First-principles data

crystal & space group & case & theory & remark & highest Γ-point phonon frequency [cm^-1] & experiment \\
\hline
Sr2CrO4Cl & Pbcm & - & r2SCAN+U & without LO-TO splitting & 876 & - \\
Sr2P7Br & P213 & - & DFT (r2SCAN) & without LO-TO splitting & 467 & - \\
YBi2O4F & P4/mmm & - & DFT (r2SCAN) & has imaginary modes; without LO-TO splitting & 563 & - \\
ε-Bi2O3 & Pccn & +3% biaxial strain in the (100) plane & DFT (r2SCAN) & without LO-TO splitting & 605 & - \\
ScTi2O5 & Cc & - & r2SCAN+U & without LO-TO splitting & 725 & - \\
Ni2AuIn & I-4m2 & - & MACE-MPA-0 (machine-learned potential) & without LO-TO splitting & 173 & - \\
Ta8V & I4/mmm & - & SevenNet-l3i5 (machine-learned potential) & without LO-TO splitting & 177 & - \\
PdIn4 & I41/a & - & PET-OMat-S (machine-learned potential) & without LO-TO splitting & 149 & - \\
Mg6TiO8 & Fm-3m & -1% axial strain in the [001] direction & hybrid DFT (HSE06) & without LO-TO splitting & 687 & - \\
Li8Ag & I4/mmm & - & PET-OMAD-S (machine-learned potential) & without LO-TO splitting & 345 & - \\
Hf2Co & I4/mcm & - & SevenNet-0 (machine-learned potential) & without LO-TO splitting & 203 & - \\
scheelite-type CaWO4 & - & +3% strain along the [001] axis, no transverse cell relaxation & hybrid DFT (HSE06) & without LO-TO splitting & 944 & unstrained CaWO4 (scheelite, I41/a): highest zone-centre phonon = 912 cm⁻¹ (quoted from earlier observation) \\
Pb5CdS6 & C2/m & - & DFT (r2SCAN) & without LO-TO splitting & 248 & - \\
KAuP2 & Cm & - & MACE-MPA-0 (machine-learned potential) & without LO-TO splitting & 380 & - \\
Zr2FeIn & P4/mmm & - & DFT-PBEsol & without LO-TO splitting & 202 & - \\
AgNb3O8 & C2/c & - & DFT-PBEsol & without LO-TO splitting & 868 & - \\